DFT results

Calculations on Bi substituting for Re in a sheet of MoReS4 (under +1.6% of biaxial strain in its plane, 25% Bi) with GGA-PBEsol yield a density of states within about 0.4 eV of the Fermi energy of 0.174 states/eV per atom. Calculations on Cd6Rb in P-31m with r2SCAN+rVV10 yield a net magnetization of 0.00 Bohr magnetons per atom. With GGA-PBE, we obtain for B1 rubidium chloride a calculated band gap of 4.84 eV. Experimentally, it has a band gap of 8.2 eV (NaCl type). Calculations on Bi4La4O3S8F in I-42m with r2SCAN+rVV10 yield a net magnetization of 0.00 Bohr magnetons per atom. With r²SCAN, we obtain for cubic perovskite cesium cadmium bromide a formation energy per atom of -1.58 eV atom⁻¹. When CsCdBr3 (P63/mmc) is measured, the formation enthalpy is -743 kJ/mol (powder, 298.1 K, solution calorimetry). With GGA-PBE, we obtain for the (0001) surface of hcp Cu in P63/mmc (19.1 Å film) a specific surface energy of 1.24 J/m². Experiment gives Cu (Fm-3m) a mean surface energy of 1.67 J/m². With r2SCAN+rVV10, we obtain for Ga4Ni3Na8 in P4/nmm a solar absorptivity of a planar surface of 23 %, a plasmonic quality factor −ε_1/ε_2 at 555 nm of 1.71, a spectral reflectance at 555 nm of 69 %, a luminous transmittance in daylight (10 nm film) of 65 %, a polarization contrast in reflectance at 555 nm of 6 points and an intermediate-to-maximum principal plasma frequency ratio of 1. Calculations on Ag2Mo in Immm with EAM (force field) yield a lowest optical phonon frequency at Γ (imaginary shown as negative) of 86.21 cm^-1. With PBE+D3(BJ), we obtain for a sheet of TiZrSe3Te in Pm (thickness 1 layer) a cleavage energy of 0.51 J/m². Calculations on Ga2Hg3Ag12Mg3 in R32 (wavelength: 633, thickness: 10) with GGA-PBEsol yield a b* color value (+ yellow, − blue) of 2, a chroma of 2, a solar absorptivity of a planar surface of 21 %, a luminous transmittance in daylight (10 nm film) of 22 %, a photon-energy span of the hyperbolic band of 0.00 eV and a polarization contrast in reflectance at 633 nm of 7 points. Calculations on CaCN2 in R-3m with GGA-PBEsol yield an elastic constant C33 of 212.8 GPa, an elastic constant C44 of 6.92 GPa and a polycrystalline Poisson's ratio ν (Hill average) of 0.378. With PET-OMat-S (machine-learned potential), we obtain for InAl2PAs2 in I-4m2 (remark: without LO-TO splitting) a top zone-centre optical mode of 391 cm^-1.